How well do first-principles methods describe Ni3P (I-4)?

Density
- calculated, DFT-r2SCAN: 8.08 g/cm³
- calculated, DFT-PBE: 7.82 g/cm³
- lab: 7.7 g/cm³ (Fe3P type, 298 K)
- lab: 7.66 g/cm³ (X-ray)
- lab: 7.9 g/cm³ (pycnometry)
- lab: 7.833 g/cm³ (x-ray)

Lattice constant a
- calculated, OFR2: 8.861 Å
- calculated, HSE06+D3: 8.841 Å
- calculated, RPBE: 9.026 Å
- calculated, DFT-HSE06: 8.975 Å
- calculated, DFT (LDA): 8.756 Å
- calculated, PBE0: 8.837 Å
- calculated, optB88-vdW: 8.984 Å
- calculated, DFT-PBE: 8.958 Å
- calculated, r2SCAN+rVV10: 8.84 Å
- calculated, DFT-r2SCAN: 8.868 Å
- calculated, rev-vdW-DF2: 8.925 Å
- calculated, PBE+D3: 8.851 Å
- calculated, revTPSS: 8.816 Å
- calculated, DFT-PBEsol: 8.836 Å
- lab: 8.953 Å (Ni3P type, XRD)

Band gap
- calculated, MS2: 0.00 eV
- calculated, DFT-PBE: 0.00 eV
- calculated, DFT-PBEsol: 0.00 eV
- calculated, vdW-DF-cx: 0.00 eV
- calculated, revPBE: 0.00 eV
- calculated, AM05: 0.00 eV
- calculated, DFT (LDA): 0.00 eV
- calculated, DFT-r2SCAN: 0.00 eV
- lab: 0 eV (a metal, no gap)

Volume
- calculated, B3LYP: 11.08 Å³/atom
- calculated, HSE06+D3: 10.34 Å³/atom
- calculated, BEEF-vdW: 11.14 Å³/atom
- calculated, DFT-HSE06: 10.8 Å³/atom
- calculated, PBE0: 10.53 Å³/atom
- calculated, rVV10: 11.19 Å³/atom
- calculated, DFT (LDA): 10.24 Å³/atom
- calculated, PBE+D3: 10.6 Å³/atom
- calculated, DFT-r2SCAN: 10.63 Å³/atom
- calculated, r2SCANh: 10.49 Å³/atom
- calculated, DFT-PBEsol: 10.55 Å³/atom
- calculated, DFT-PBE: 10.99 Å³/atom
- calculated, HSEsol: 10.47 Å³/atom
- calculated, PBE+U: 11.53 Å³/atom
- lab: 10.98 Å³/atom (diffraction)

Bulk modulus
- calculated, DFT-r2SCAN: 221 GPa
- calculated, PET-OMat, Reuss's bound at 300 K, on a structure that the potential relaxed and DFT didn't: 197 GPa
- calculated, BLYP: 165 GPa
- calculated, PBE+U: 165 GPa
- calculated, revPBE+D3: 220 GPa
- calculated, DFT-PBE: 202 GPa
- calculated, BEEF-vdW: 189 GPa
- calculated, revPBE: 190 GPa
- calculated, HSEsol: 224 GPa
- calculated, DFT-PBEsol: 230 GPa
- calculated, PBE+D3: 213 GPa
- calculated, DFT-HSE06: 202 GPa
- calculated, DFT (LDA): 249 GPa
- calculated, PBEsol, Reuss's bound at 300 K, on the crystal relaxed again in that: 217 GPa
- lab: 195 GPa (295 K, synchrotron XRD in a diamond anvil cell with neon)

Heat capacity at 300 K
- calculated, DFT-r2SCAN: 93.2 J/(K mol Ni3P)
- lab: 87.79 J/(mol K) (heat capacity, 298 K)

Lattice constant c
- calculated, r2SCAN-L: 4.368 Å
- calculated, MS2: 4.308 Å
- calculated, revPBE+D3: 4.307 Å
- calculated, DFT (LDA): 4.276 Å
- calculated, DFT-HSE06: 4.292 Å
- calculated, DFT-PBE: 4.382 Å
- calculated, revPBE: 4.409 Å
- calculated, LAK: 4.387 Å
- calculated, vdW-DF2: 4.501 Å
- calculated, BLYP: 4.454 Å
- calculated, DFT-r2SCAN: 4.325 Å
- calculated, DFT-PBEsol: 4.319 Å
- calculated, PBE0: 4.315 Å
- calculated, optB86b-vdW: 4.351 Å
- lab: 4.386 Å (tI32)
- lab: 4.388 Å (Ni3P type, annealed at 850 °C, in Ni-P-Sn multiphase sample, XRD)
- lab: 4.39 Å (Ni3P type)
- lab: 4.386 Å (single crystal, 295 K, single-crystal X-ray diffraction)

Thermal expansion at 300 K
- calculated, DFT-r2SCAN: 11.8 10⁻⁶/K
- lab: 12.65 10⁻⁶/K (300 to 1073 K)

Formation energy
- calculated, vdW-DF2: -0.222 eV/atom
- calculated, BEEF-vdW, with its ensemble's spread: -0.412 eV/atom
- calculated, optB86b-vdW: -0.446 eV/atom
- calculated, revTPSS: -0.468 eV/atom
- calculated, vdW-DF3-opt2: -0.448 eV/atom
- calculated, MS2: -0.335 eV/atom
- calculated, PBE0: -0.451 eV/atom
- calculated, DFT-r2SCAN: -0.438 eV/atom
- calculated, optB88-vdW: -0.395 eV/atom
- calculated, DFT (LDA): -0.537 eV/atom
- calculated, DFT-PBE: -0.45 eV/atom
- calculated, DFT-PBEsol: -0.515 eV/atom
- calculated, AM05: -0.536 eV/atom
- calculated, DFT-HSE06: -0.491 eV/atom
- lab: -200.2 kJ/mol, or -0.5187 eV/atom (formation enthalpy, 298 K, relative to white phosphorus)
- lab: -52.4 kcal/mol, or -0.568 eV/atom (formation enthalpy, 298 K)
- lab: -50.2 kcal/mol, or -0.544 eV/atom (formation enthalpy, 298 K)